Computed values

1. K₃Ca₂SbO₆ (space group Fddd), neutral antimony-on-calcium antisite, 24 atoms per supercell: GGA-PBE theoretical largest Eg near the Fermi energy 1.241 eV, theoretical gap between the highest occupied and lowest unoccupied levels 0.000 eV
2. NaOsO₃ (space group P2₁/m): GGA-PBEsol (remark: the magnetic order is undecided) max. atomic moment 0.17 μ_B, volume magnetization μ0M 0.00 T, modulus of the electron spin polarization P(EF) 0.0 %, E(lowest non-FM order) − E(FM) 0.0 meV per magnetic atom; vs measured: NaOsO3 (perovskite, Pnma): ordered moment = 1 μB (for Os)
3. ZnHfN₂ (space group R3̄m): r²SCAN+rVV10 density ρ 8.25 g/cm³, energy relative to the most stable decomposition products 118 meV atom⁻¹, E_coh per atom 5.60 eV per atom
4. Sr2CrRuO6 (space group Fm-3m), transition: Curie: r²SCAN linear response, mean field mean-field Curie temperature from linear-response theory 831 K